Ca2 S1 Se2 Sr1 [Immm, no. 71], -2.4% biaxial strain in the (001) plane / DFT-PBEsol / average volume per atom: 24.9 A^3/atom
Nb1 Se2 [P6<sub>3</sub>/mmc, no. 194], +1.5% uniaxial strain along [1-100] / GFN1-xTB (tight binding) / average volume per atom: 17.5 A^3/atom [lab value: unstrained Nb1 Se2 (P-6m2): volume 21.56 Å³/atom (diffraction)]
Bi1 Br6 Ca1 Cs1 [P312, no. 149] / DFT-HSE06 / average volume per atom: 44.0 A^3/atom
Hg2GeTe4 [I-4] / r²SCAN+rVV10 / average volume per atom: 32.6 A^3/atom
Br1 Cl2 I1 [P-1, no. 2] / vdW-DF3-opt2 / average volume per atom: 31.2 A^3/atom
Ga2AlP2As [I-4m2], -1.5% biaxial strain in the (001) plane / DFT (LDA) / average volume per atom: 20.5 A^3/atom
ordered Sn<sub>0.5</sub>Ge<sub>0.5</sub> [P-3m1, no. 164], at 2 GPa / optB88-vdW / average volume per atom: 29.5 A^3/atom
Co2 Y2 Zn15 [R-3m, no. 166] / DFT-r2SCAN / average volume per atom: 15.1 A^3/atom
Ir1 La2 Pt3 Si4 [P-4m2, no. 115] / DFT-r2SCAN / average volume per atom: 18.0 A^3/atom
Co2 Ga1 Sc6 [Immm, no. 71] / DFT-r2SCAN / average volume per atom: 19.3 A^3/atom
L12 CrPd3 [Pm-3m], -0.8% biaxial strain in the (001) plane / DFT-PBEsol / average volume per atom: 14.1 A^3/atom
Ga4 La1 Sc1 [P6/mmm, no. 191] / DFT-HSE06 / average volume per atom: 20.3 A^3/atom
P2 Pd2 Y1 [P4/nmm, no. 129] / WC / average volume per atom: 16.8 A^3/atom
C1 O1 Zr4 [P2/m, no. 10] / SevenNet-l3i5 (machine-learned potential) / average volume per atom: 16.4 A^3/atom
In2 Se5 Zn2 [P3m1, no. 156] / r²SCAN+U+rVV10 / average volume per atom: 25.1 A^3/atom
S1 Sb2 Zn4 [I4/mmm, no. 139] / DFT-r2SCAN / average volume per atom: 22.4 A^3/atom
Pd3PtAg2S6 [P-3m1], at 16 GPa / WC / average volume per atom: 15.4 A^3/atom
As2 V1 [C2/m, no. 12] / DFT-r2SCAN / average volume per atom: 16.0 A^3/atom
As5 Bi2 Ga6 In1 [Imm2, no. 44], +2.25% biaxial strain in the (001) plane / DFT-r2SCAN / average volume per atom: 26.6 A^3/atom
Ba1 F6 V1 [P-1, no. 2] / r²SCAN+U / average volume per atom: 13.9 A^3/atom
Pt8Al [Cmmm] / DFT-r2SCAN / average volume per atom: 15.1 A^3/atom
MgZnO2 [C2/m], -1% uniaxial strain along [010] / rigid-ion Morse (force field) / average volume per atom: 9.2 A^3/atom
LaCe3O4Se3 [Amm2] / DFT-r2SCAN / average volume per atom: 20.6 A^3/atom
F6 K2 Na1 Zn1 [Fm-3m, no. 225] / DFT-r2SCAN / average volume per atom: 14.0 A^3/atom
Al1 Co3 Sc2 [R-3m, no. 166] / DFT-PBEsol / average volume per atom: 13.7 A^3/atom
Ca1 O6 Rh1 Sr3 [R-3c, no. 167] / DFT-r2SCAN / average volume per atom: 14.2 A^3/atom
Ca3 Er2 N6 Pu1 [C2/m, no. 12] / DFT-r2SCAN / average volume per atom: 14.3 A^3/atom
Al3 As1 B1 P3 [P3m1, no. 156] / DFT-PBEsol / average volume per atom: 18.8 A^3/atom
FeCo5Pd2N2 [I4/mmm] / DFT-r2SCAN / average volume per atom: 11.0 A^3/atom
ordered Ge<sub>0.5</sub>Si<sub>0.5</sub>O<sub>2</sub> [Cmmm, no. 65], -1% biaxial strain in the (001) plane / DFT-r2SCAN / average volume per atom: 8.4 A^3/atom
Bi8 Se1 [P2<sub>1</sub>/m, no. 11] / r²SCAN+rVV10 / average volume per atom: 34.5 A^3/atom
Ge1 Mn1 Ni1 Ru1 [F-43m, no. 216] / DFT-r2SCAN / average volume per atom: 12.9 A^3/atom